Ca₄Bi₂Te (space group I-42d, tetragonal) by r²SCAN+rVV10 shifted to the HSE06 gap -> calculated onset above band gap 0.07 eV, onset of direct absorption at 10 per μm 2.04 eV, direct absorption at 589 nm 16 per μm, efficiency of an ideal solar cell 0.5 μm thick by direct absorption 26.3 %
YBiIrO₅ (space group P2₁/c, monoclinic) by r²SCAN+rVV10 (remark: the magnetic order is undecided) -> largest atomic moment 0.23 μB, magnetisation 0.00 T, size of the spin polarisation at Fermi level 0.00 %, lead of parallel spins over the best other order -4 meV per magnetic atom
NiMnTi₂N₄ (space group Pmmn, orthorhombic) by r2SCAN -> density 5.07 g/cm³, energy above competing phases 77 meV/atom, cohesive energy 5.62 eV/atom, states at Fermi level 0.27 per eV per atom
Heusler Co₂FeGe (space group Fm-3m, cubic) by optB88-vdW -> energy of formation -0.11 eV/atom; vs experiment: formation enthalpy = -46.39 kJ/mol (powder, 298 K, high-temperature direct synthesis calorimetry)